First-principles data

Compound & Symmetry & System & Theory & Remark & Result & experimental value \\
\hline
Cs3PmAc2Te6 & C2/m & - & HSE06 & 4f levels left out & calculated min. direct gap 2.65 eV; calculated electronic band gap E$_{g}$ with SOC included 2.02 eV; calculated SOC-corrected minimum direct gap 2.47 eV & - \\
Ca3Ga3TaSi2O14 & P321 & - & HSE06 & - & calculated min. direct gap 5.99 eV; calculated electronic band gap E$_{g}$ with SOC included 5.87 eV; calculated SOC-corrected minimum direct gap 5.97 eV & - \\
monoclinic BaVAs$_{2}$O$_{8}$ & P2$_{1}$/c, no. 14 & - & HSE06 & - & calculated min. direct gap 4.17 eV & - \\
KTl3F6 & I4/m & - & HSE06 & - & calculated min. direct gap 4.51 eV; calculated electronic band gap E$_{g}$ with SOC included 4.44 eV; calculated SOC-corrected minimum direct gap 4.44 eV & - \\
RbTaO3 & Pm-3m & - & HSE06 & - & calculated min. direct gap 3.93 eV & - \\
hexagonal GaS & - & - & GW (G0W0 from r²SCAN) & - & calculated min. direct gap 3.13 eV; quasiparticle weight at the valence band maximum 0.78; quasi-particle pole strength at the conduction band bottom 0.80; calculated electronic band gap E$_{g}$ with SOC included 2.76 eV; calculated SOC-corrected minimum direct gap 3.13 eV & smallest direct gap = 2.79 eV (powder, diffuse reflectance), band gap = 2.5 eV \\
monoclinic KLa$_{5}$V$_{2}$O$_{13}$ & C2/m, no. 12 & - & HSE06 & - & calculated min. direct gap 4.41 eV; calculated electronic band gap E$_{g}$ with SOC included 4.40 eV & - \\
monoclinic Fe$_{2}$HfSe$_{4}$ & C2/c, no. 15 & - & HSE06+D3 & - & calculated min. direct gap 1.33 eV; ρ 6.41 g/cc & - \\
Ag5(PO4)Te & P4/nmm & - & HSE06 & - & calculated min. direct gap 1.75 eV; calculated electronic band gap E$_{g}$ with SOC included 1.37 eV; calculated SOC-corrected minimum direct gap 1.61 eV & - \\
monoclinic LiYFe$_{2}$Zr$_{2}$N$_{6}$ & Cm, no. 8 & - & r²SCAN & - & calculated min. direct gap 1.52 eV & - \\
FeSi-type OsSi & - & - & rev-vdW-DF2 & - & calculated min. direct gap 0.54 eV & band gap = 0.34 eV (cubic FeSi type, 300 K) \\
CaMo2O4 & Fd-3m & - & HSE06 & - & calculated min. direct gap 3.00 eV & - \\
LaCuOS & P4/nmm & on the r2SCAN structure & r²SCAN0 & - & calculated min. direct gap 3.84 eV & band gap = 3.1 eV (ZrCuSiAs type) \\
monoclinic KSrMnCl$_{6}$ & C2/c, no. 15 & - & r²SCAN+U+rVV10 & - & calculated min. direct gap 0.72 eV & - \\
monoclinic Ca$_{2}$YWO$_{6}$ & P2$_{1}$/c, no. 14 & - & HSE06 & - & calculated min. direct gap 1.36 eV & - \\
orthorhombic CsH$_{2}$PO$_{2}$ & Pnma, no. 62 & - & HSE06 & - & calculated min. direct gap 6.84 eV & - \\
triclinic C$_{12}$H$_{12}$F$_{3}$NO$_{3}$S & P1, no. 1 & - & r²SCAN+rVV10 & - & calculated min. direct gap 4.22 eV & - \\
tetragonal MgCdSe$_{2}$ & P-4m2, no. 115 & - & HSE06 & - & calculated min. direct gap 2.49 eV & - \\
triclinic RbAs$_{2}$Se$_{4}$ & P-1, no. 2 & - & HSE06 & - & calculated min. direct gap 2.16 eV; calculated electronic band gap E$_{g}$ with SOC included 1.81 eV & - \\
rhombohedral RbNa$_{2}$Au$_{3}$P$_{2}$ & R-3m, no. 166 & - & HSE06 & - & calculated min. direct gap 1.08 eV; calculated electronic band gap E$_{g}$ with SOC included 0.69 eV; calculated SOC-corrected minimum direct gap 0.83 eV & - \\
KBiCu2F8 & I422 & - & HSE06 & - & calculated min. direct gap 4.98 eV; calculated electronic band gap E$_{g}$ with SOC included 4.70 eV & - \\
Pb2UO2(PO4)2 & P-1 & - & HSE06 & - & calculated min. direct gap 3.60 eV; calculated electronic band gap E$_{g}$ with SOC included 3.44 eV; calculated SOC-corrected minimum direct gap 3.44 eV & - \\
rhombohedral Ba$_{6}$Ru$_{2}$ON$_{6}$ & R-3, no. 148 & - & HSE06 & - & calculated min. direct gap 0.76 eV & - \\
monoclinic CuTe$_{2}$Cl & P2$_{1}$/c, no. 14 & - & HSE06 & - & calculated min. direct gap 1.38 eV; calculated electronic band gap E$_{g}$ with SOC included 1.09 eV & optical gap = 1.2 eV (single crystal, 298 K, spectral reflectance) \\
monoclinic Na$_{3}$NdSm$_{2}$S$_{6}$ & C2/m, no. 12 & - & r²SCAN & 4f levels left out & calculated min. direct gap 2.84 eV & - \\
trigonal Bi$_{4}$SnTe$_{7}$ & P-3m1, no. 164 & - & HSE06 & - & calculated min. direct gap 0.81 eV & - \\
BiCuF6 & C2/m & - & r²SCAN+U+rVV10 & - & calculated min. direct gap 1.82 eV; calculated electronic band gap E$_{g}$ with SOC included 1.69 eV & - \\
orthorhombic NiMn$_{2}$Te$_{2}$ & Ibam, no. 72 & - & HSE06 & - & calculated min. direct gap 1.10 eV; calculated electronic band gap E$_{g}$ with SOC included 0.70 eV & - \\
trigonal NiCl$_{3}$ & P312, no. 149 & - & HSE06 & - & calculated min. direct gap 1.81 eV & - \\
Na4AgAuAs2 & C2/m & - & HSE06 & - & calculated min. direct gap 1.03 eV; calculated electronic band gap E$_{g}$ with SOC included 0.95 eV; calculated SOC-corrected minimum direct gap 0.97 eV & - \\
orthorhombic Al$_{2}$GeO$_{5}$ & Cmcm, no. 63 & - & r²SCAN & - & calculated min. direct gap 4.88 eV & - \\
Cs2Ca2P6O18·2H2O & P21/c & - & HSE06 & - & calculated min. direct gap 7.28 eV; calculated electronic band gap E$_{g}$ with SOC included 7.23 eV & - \\